Calculations on Sr3Si5 (P-62m) with DFT (r2SCAN) (remark: metallic, and in good metals electrons carry most of the heat) yield a κ_e (Wiedemann–Franz, 300 K) of 8.8 W/(m·K), a K/G of 1.31, a speed of longitudinal sound waves of 5.50 km s⁻¹, a transverse acoustic velocity of 3.38 km s⁻¹, an average speed of sound of 3.73 km s⁻¹, a Debye temperature θ_D of 378 K and a minimum lattice thermal conductivity of 0.79 W/(m·K).

When AgInSe2 (I-42d) is measured, the volume is 27.27 Å³/atom (diffraction). Calculations on chalcopyrite silver indium selenide with PET-MAD-S 1.6+D3(BJ) (machine-learned potential) yield a cell volume per atom of 27.5 Å³ per atom.